formula & space group & case & theory & remark & result & experimental value \\
\hline
AlZnON & Pca2_1, no. 29 & at 300 K & r²SCAN & - & frequency ω at which the normalized cumulative κL reaches 50% 80 cm-1; frequency ω at which the normalized cumulative κL reaches 90% 305 cm-1 & - \\
AlAg4Mg3 & R-3m, no. 166 & - & r²SCAN & - & incompressibility 80 GPa & - \\
SrBaAs2 & P-62m, no. 189 & - & r2SCAN+rVV10 and r2SCAN & - & maximum thickness-shear-mode (TSM) coupling coefficient k² 0.0 %; maximum e31,f of a clamped film 0.04 C m⁻²; largest energy harvesting figure of merit e31,f²/ε 0.02 GPa & - \\
Al2PSb & P-4m2, no. 115 & - & PBEsol+D3 & - & computed energy band gap 0.6 eV & - \\
UAu2 & P6/mmm & - & r²SCAN & - & real part of the dielectric constant at a wavelength of 633 nm -0.79; Im(ε) at 633 nm 20 & - \\
Os2Ba6ON6 & R-3, no. 148 & - & r²SCAN & - & EFG tensor eigenvalue Vzz for Ba -8.03 ×10²¹ V/m²; EFG asymmetry parameter η at the Ba site 0.68; absolute value of the nuclear quadrupole coupling constant of barium 45.8 MHz; highest pure quadrupole resonance frequency of barium 24.6 MHz; EFG tensor eigenvalue Vzz for O 0.34 ×10²¹ V/m²; EFG asymmetry parameter η at the O site 0.25 & - \\
AgRh4La2Sb3 & P-4m2, no. 115 & Sr at the La position (SrLa), 1 in 8 & r²SCAN & - & DOS within ~0.4 eV of EF 0.585 states/eV per atom & - \\
RbSn2As3O12 & R-3c, no. 167 & - & r²SCAN & - & Rb 4p electron count per atom (filled states) 6.0; rubidium 4p band centre (filled states only, valence band top at zero) -7.75 eV; Sn 5s electron count per atom (filled states) 0.6; tin 5s band centre (filled states only, valence band top at zero) -7.43 eV; Sn 5p electron count per atom (filled states) 0.9; tin 5p band centre (filled states only, valence band top at zero) -4.80 eV & - \\
BeZn2STe2 & P63mc & - & HSE & - & minimum optical phonon frequency ω_min at the Γ point (imaginary modes negative) 30.81 cm-1 & - \\
Cu3SbS4 & P-43m & - & r²SCAN & - & cell volume per atom 19 Å3/atom & Cu3SbS4 (I-42m): volume 19.49 Å³/atom (diffraction) \\
AgAsSeO6 & P312 & (10-10) surface, ending in AgO2 over As & r²SCAN & - & work function Φ 7.5 eV & - \\
Cs4KH5 & R-3m & (11-20) surface, 8.6 Å film & HSE & - & surface electron affinity χ 0.7 eV & - \\
VRbCs2Br6 & Fm-3m, no. 225 & - & r2SCAN+U+rVV10 shifted to the HSE06 gap & - & direct absorption onset at α = 10 μm⁻¹ 3.70 eV; α_direct at λ = 589 nm 0.00 per μm; ideal solar cell efficiency η (thickness L = 0.5 μm, direct absorption) 2.9 % & - \\
SnCo4Sc5 & P4/mmm, no. 123 & - & r²SCAN & - & cell volume per atom 17 Å3/atom & - \\
Mo2Co3Al & Cmmm & - & r²SCAN & - & formation enthalpy 0.0 eV atom⁻¹ & - \\
TaVTc2 & Fm-3m & - & r2SCAN, for the best-conducting or the mean polarisation & above a zero of ε1 at 0.78 eV that is too damped to count & energy ħω_pl of the lowest plasma resonance (highest-conductivity or mean polarisation) 11.00 eV & - \\
MoTiHf & P3m1, no. 156 & - & r²SCAN & - & formation enthalpy 0.0 eV atom⁻¹ & - \\
MgTl3Rb3Cl8 & R-3m, no. 166 & - & r2SCAN+rVV10 & - & cell volume per atom 34 Å3/atom & - \\
Mn2Fe3Al4 & - & (10-10) film, about 14 Å thick (on the ordered crystal's own axes) & optB88-vdW & - & magnetization M 0.9 Bohr magnetons per atom & - \\
alpha-alumina & R-3c, no. 167 & defect pair of Zr at the Al position and Ge at the Al position (ZrAl–GeAl) & HSE & some electrons of Ge_Al–Zr_Al(-4) may be the host's own; Ge_Al–Zr_Al(-4) may not be converged; the host may rearrange around Ge_Al–Zr_Al(-4) & net spin magnetic moment ms at defect charge -4 0 μ_B & - \\
Ta5As4(110) surface & I4/m, no. 87 & top layer TaAs, then As & r²SCAN & - & mean of the two principal surface stresses (tension positive) -0.5 N/m & - \\
Be2ZnKF8 & R-3, no. 148 & - & r²SCAN & - & magnetization 0.081 T; spin polarization at the Fermi level -100 % & - \\
zircon-type holmium arsenate & - & native O interstitial (O_i) & r2SCAN with HSE06 band edges & - & emission FWHM at 300 K for hole capture in charge state -1 0.82 eV & - \\
Cu3GeTa3O11 & R-3c, no. 167 & - & r2SCAN+U & - & incompressibility 221 GPa & - \\
Ti4CaO8 & C2/m, no. 12 & - & r2SCAN+U & - & shear modulus of elasticity 58.9 GPa; E 146 GPa; Poisson's ratio ν 0.24; crystal density 3.45 g cm⁻³; modulus of hydrostatic compression 82.4 GPa; AU 2.5 & - \\
Cd2(C4O4)(OH)2 & Pbca, no. 61 & - & r2SCAN+rVV10 & - & EFG tensor eigenvalue Vzz for Cd 6.64 ×10²¹ V/m²; EFG asymmetry parameter η at the Cd site 0.97; EFG tensor eigenvalue Vzz for H 3.88 ×10²¹ V/m²; EFG asymmetry parameter η at the H site 0.02; absolute value of the nuclear quadrupole coupling constant of hydrogen 0.268 MHz; highest pure quadrupole resonance frequency of hydrogen 0.202 MHz & - \\
scheelite-type lutetium phosphate & - & - & r²SCAN & - & electron band mass 1.80 m_0 & - \\
VNb3Ta2N6 & P-6m2, no. 187 & - & r²SCAN & - & a-axis length 2.938 Å; unit cell dimension c 16.55 Å; crystal density 10.41 g cm⁻³; mean NN distance 2.179 Å & - \\
InScPb2Br8 & P2/m, no. 10 & - & HSE & - & computed minimum direct band gap 2.31 eV; computed band gap including spin-orbit coupling 1.87 eV; computed Eg^dir (with SOC) 2.08 eV & - \\
Co22B6Sb & Fm-3m, no. 225 & - & r²SCAN & - & formation enthalpy 0.0 eV atom⁻¹ & - \\
Ti2Pt2InBi & I-42d & holes & r2SCAN + spin-orbit coupling & The undoped crystal's own electrons and holes change the coefficient by 10 μV/K or more up to 10¹⁸ per cm³ at 600 K and up to 10¹⁹ at 900 K, and the second set's often at heavier doping and lower temperature too. Those values hang on the gap, and on giving electrons and holes the same relaxation time & Seebeck coefficient S at T = 300 K and doping concentration 1e+18 cm⁻³ 617 uV/K; Seebeck coefficient S at T = 300 K and doping concentration 1e+19 cm⁻³ 420 uV/K; Seebeck coefficient S at T = 300 K and doping concentration 1e+20 cm⁻³ 228 uV/K; Seebeck coefficient S at T = 300 K and doping concentration 1e+21 cm⁻³ 76 uV/K & - \\
V3Mo2Al & P4/mmm & - & r²SCAN & metallic, and in good metals electrons carry most of the heat & K/G 2.07; longitudinal sound velocity 6.41 km s⁻¹; vt 3.47 km s⁻¹; average speed of sound 3.88 km s⁻¹; Debye temperature TD 474 K; glass limit of κ_lat 1.3 W/mK & - \\